Crystal	Symmetry	Case	Functional	Volume [Å³ per atom]	experiment
trigonal Y<sub>2</sub>Pd<sub>12</sub>Ga<sub>7</sub>	#147	-	DFT-r2SCAN	16.5	-
Ca2Ag3Ga	R-3m	-	DFT-PBEsol	20.7	-
Pt3NiZn	Cmcm	no spin	DFT-r2SCAN	13.9	-
tetragonal Ba<sub>12</sub>Zn<sub>12</sub>ZrSnS<sub>28</sub>	#87	-	HSEsol	23.8	-
rhombohedral CaCu<sub>4</sub>P<sub>2</sub>	#166	-	r²SCAN+D3(BJ)-ATM	14.5	-
orthorhombic Sc<sub>5</sub>MgRu<sub>6</sub>	#71	-	DFT-r2SCAN	16.1	-
cubic TiNiCuAl	#216	at 8 GPa	DFT-PBEsol	12.2	-
BaCd3Br8	R-3m	-	r²SCAN+rVV10	31.9	-
α-N	Pa-3	at 1.5 GPa	SevenNet-0+D3(BJ) (machine-learned potential)	16.1	-
tetragonal ordered Ba<sub>0.5</sub>Sr<sub>0.5</sub>W<sub>0.5</sub>Mo<sub>0.5</sub>O<sub>4</sub>	#82	-	vdW-DF-cx+U	15.5	-
Cs2UCl2F4	C2/m	-	r²SCAN+U	27.2	-
monoclinic K<sub>2</sub>PbPuCl<sub>8</sub>	#10	-	r²SCAN+U	34.1	-
Cu3In2	P-3m1	-	DFT-PBEsol	16.3	-
tetragonal CrTi<sub>4</sub>N<sub>5</sub>	#139	-	DFT-r2SCAN	9.4	-
orthorhombic Fe<sub>5</sub>Pt<sub>4</sub>Ni	#47	+1.2% biaxial strain in the (001) plane	EAM (force field)	12.6	-
orthorhombic In<sub>5</sub>AlAs<sub>4</sub>Sb<sub>2</sub>	#25	-	DFT-r2SCAN	29.6	-
trigonal CsTlTcCl<sub>6</sub>	#163	-	r²SCAN+rVV10	33.2	-
orthorhombic GdYRh<sub>2</sub>Ga	#44	-	DFT-r2SCAN	20.1	-
Ba3Pd6In5	Immm	-	DFT-r2SCAN	24.0	-
cubic TiRhAs	#216	-	LAK	17.3	TiRhAs (Pnma): volume = 14.88 Å³/atom (diffraction)
rhombohedral CaCuZn<sub>2</sub>	#160	-	DFT-r2SCAN	19.7	-
monoclinic SnWO<sub>5</sub>	#5	+1% uniaxial strain along [010]	DFT-r2SCAN	12.0	-
La2YIr	Pnma	-	DFT-r2SCAN	30.4	-
triclinic C<sub>4</sub>H<sub>8</sub>N<sub>2</sub>O<sub>2</sub>Se	#2	-1% biaxial strain in the (010) plane	HSE06+D3	9.8	-
orthorhombic Ir<sub>3</sub>WO<sub>8</sub>	#71	-	MACE-MPA-0 (machine-learned potential)	11.4	-
BaSrZn2SiSn	P3m1	-	DFT-PBEsol	26.7	-
trigonal Mg<sub>5</sub>ZnS<sub>4</sub>Te<sub>2</sub>	#156	-	PET-MAD-S 1.6+D3(BJ) (machine-learned potential)	25.0	-
trigonal BaMgAg<sub>2</sub>Nb<sub>2</sub>O<sub>8</sub>	#147	-	DFT-PBEsol	14.3	-
orthorhombic PbO	#63	-	r²SCAN+rVV10	19.1	PbO (P4/nmm): volume = 19.64 Å³/atom (2 K, diffraction)
monoclinic CoV<sub>3</sub>O<sub>9</sub>	#15	-	r²SCAN+U	15.0	-
tetragonal Ta<sub>2</sub>Au<sub>3</sub>	#139	+1% uniaxial strain along [100]	PET-OMAD-S (machine-learned potential)	17.0	-
CoPt4Cu3	I4/mmm	-	DFT-r2SCAN	13.5	-